First-principles data

When MgO (Fm-3m) is measured, the bulk modulus is 161.6 GPa (rocksalt, single crystal, ultrasonic resonance).
Task: estimate the r²SCAN+U result for MgO in Fm-3m.
Answer: bulk modulus B 167 GPa

Task: estimate the DFT-PBEsol result for BaSrRu2O6 in I-42m.
Answer: formation energy per atom -1.9 eV atom⁻¹

Q: What does DFT-r2SCAN give for Sc3Fe2Zn in P4/mmm?
A: The saturation magnetisation μ_0M_s is 0.34 T and the spin polarization at the Fermi level is 8 %.

Q: What does DFT-HSE06 give for BeLaO₆SiY in P4/nmm, tetragonal?
A: The magnetic moment is 0.0 μB per atom.

Task: estimate the vdW-DF result for AuGaTiZn in Pmmm, orthorhombic.
Answer: volume 17 Å3/atom

Task: estimate the phonons at Γ and the response to a field (r²SCAN+rVV10) result for Bi₄In₂Se₉ in P3̄c1, trigonal.
Answer: relative permittivity εr (static, AMSET input) 42.9 and effective polar optical phonon energy 20 meV

Task: estimate the r²SCAN+rVV10 result for O₆P₂Sn in Pbca, orthorhombic.
Answer: conduction-band effective mass 0.86 m₀

Task: estimate the Stillinger-Weber (force field) result for Cd2Zn2S3Te in R3m.
Answer: volume 24 Å3/atom

Experiment gives Pd2ZrIn (Fm-3m) a = 6.553 Å (polycrystal, powder X-ray diffraction).
Task: estimate the PBE+D3 result for Pd2ZrIn in Fm-3m.
Answer: unit-cell parameter a 6.546 Å

Task: estimate the DFT-HSE06 result for Ba2MgSb2 in Cmc21 (on the lattice of Ba2MgBi2).
Answer: theoretical direct gap Eg,dir 1.479 eV

Task: estimate the DFT-r2SCAN result for Ga₅In₄Sn in P4/nmm, tetragonal.
Answer: Ga–Ga nearest-neighbor distance 2.49 Å, nearest-neighbour In–Ga distance 2.88 Å and nearest-neighbour Ga–Sn distance 3.34 Å

Task: estimate the r²SCAN + SOC result for mobile holes (h⁺) in O₆Se₂Te in P2₁/c, monoclinic.
Answer: Seebeck coefficient at 300 K and a carrier concentration of 1e+18 cm⁻³ 521 uV/K, Seebeck coefficient at 300 K and a carrier concentration of 1e+19 cm⁻³ 325 uV/K, Seebeck coefficient at 300 K and a carrier concentration of 1e+20 cm⁻³ 150 uV/K and Seebeck coefficient at 300 K and a carrier concentration of 1e+21 cm⁻³ 34 uV/K

Q: What does DFT-r2SCAN give for CsHfO₃Rb in Cmcm, orthorhombic?
A: The m*h,∥c is 1.2 m₀, the a-axis hole effective mass is 11 m₀ and the hole mass along the b-axis is 49 m₀.

Q: What does DFT-r2SCAN give for BaAuIn2Si in I4mm?
A: The elastic stiffness constant C11 is 81.2 GPa, the elastic stiffness constant C12 is 46.9 GPa, the elastic stiffness constant C13 is 45.5 GPa, the elastic stiffness constant C33 is 97.6 GPa, the elastic stiffness constant C44 is 36.6 GPa and the elastic stiffness constant C66 is 34.2 GPa.

Q: What does r²SCAN+rVV10 give for Ba₅In₄Po₄S₇ in Imm2, orthorhombic?
A: The theoretical direct band gap with SOC is 0.78 eV.

Q: What does DFT-r2SCAN give for GaAl3PSb3 in Pm?
A: The density is 4.224 g/cm^3, the mean NN distance is 2.528 Å, the unit-cell parameter a is 5.979 Å, the length of lattice vector b is 4.234 Å, the c is 8.491 Å and the ∠(a, c) of the conventional cell is 90.07 deg.

Experiment gives Te0.4Se0.6 (alloy, P3121) a band gap of 1.25 eV (film, transmittance and reflectance).
Q: What does DD-r²SCANH give for Se₃Te₂ in Cc, monoclinic ((001) in-plane biaxial strain of +1.2%)?
A: The theoretical Eg is 1.4 eV.

Task: estimate the r²SCAN+rVV10 result for AgAlSe₄Si in I4̄, tetragonal.
Answer: specific heat capacity at constant volume cV (T = 298 K) 0.331 J g⁻¹ K⁻¹

Task: estimate the r²SCAN + SOC result for holes in AlPS4 in P222.
Answer: Seebeck coefficient at 300 K and a carrier concentration of 1e+18 cm⁻³ 572 uV/K, Seebeck coefficient at 300 K and a carrier concentration of 1e+19 cm⁻³ 375 uV/K, Seebeck coefficient at 300 K and a carrier concentration of 1e+20 cm⁻³ 189 uV/K and Seebeck coefficient at 300 K and a carrier concentration of 1e+21 cm⁻³ 54 uV/K

Q: What does r²SCAN and HSE06 give for Cl₁₈HLi₆Zr₆ in P1, triclinic?
A: The highest longitudinal piezoelectric constant e is 0.22 C m⁻², the abs(dh) is 0.7 pC/N, the maximum longitudinal piezoelectric voltage coefficient g33* is 117 mV m/N, the largest effective e31 of a substrate-clamped film is 0.33 C m⁻² and the maximum thin-film energy harvesting figure of merit is 1.2 GPa.

Task: estimate the DFT-r2SCAN result for Cu₂GaSc in P6₃/mmc, hexagonal.
Answer: elastic stiffness constant C11 210 GPa, elastic stiffness constant C12 91.9 GPa, elastic stiffness constant C13 62.1 GPa, elastic stiffness constant C33 195 GPa and elastic stiffness constant C44 53.2 GPa

Q: What does DFT-r2SCAN give for Li2GeTe3 in Cc?
A: The volume is 30 Å3/atom.

Q: What does DFT-r2SCAN give for InPt₄Zr in Cmcm, orthorhombic?
A: The reflectance at a wavelength of 450 nm is 56 %, the reflectance at a wavelength of 550 nm is 53 %, the reflectance at a wavelength of 633 nm is 55 % and the reflectance at a wavelength of 650 nm is 55 %.

Q: What does DFT-r2SCAN give for the W_Hf–La_Zr pair in HfO₄Zr in Pc, monoclinic (ordered alloy phase) (remark: some electrons of La_Zr–W_Hf(-5) may be the host's own; La_Zr–W_Hf(-5) may not be converged; some electrons of W_Hf(-4) may be the host's own)?
A: The binding energy (La_Zr′ + W_Hf′′′′ ⇌ (La_Zr–W_Hf)′′′′′, positive means attraction) is -0.18 eV.